monoclinic MnScF6 (C2/c) / r2SCAN+U / energy of formation: -3.48 eV/atom
LiZnN (F-43m) / LDA / volume: 9.2 Å³/atom; vs experimental value: volume = 9.67 Å³/atom (diffraction)
monoclinic Cr2O3F (P2_1) / r2SCAN+U / largest atomic moment: 2.15 μB / magnetisation: 0.98 T / size of the spin polarisation at Fermi level: 100 % / lead of parallel spins over the best other order: 48 meV per magnetic atom
Au (Fm-3m) / PBEsol / electron-phonon coupling constant λ: 0.165 / electrons' mean free path at 300 K: 36.18 nm; vs experimental value: electron–phonon coupling constant = 0.13 (femtosecond pump-probe reflectivity)
rock-salt BaS (Fm-3m) / PBEsol / bulk modulus: 47 GPa; vs experimental value: bulk modulus = 55.6 GPa
monoclinic Y3Br4 (P2_1/m) / r2SCAN+rVV10 / energy of formation: -1.67 eV/atom
cubic Li2CuAs (F-43m) / HSE06 / calculated least direct gap: 1.51 eV
orthorhombic CaCu2S2 (Pnnm) / r2SCAN / calculated band gap: 0.79 eV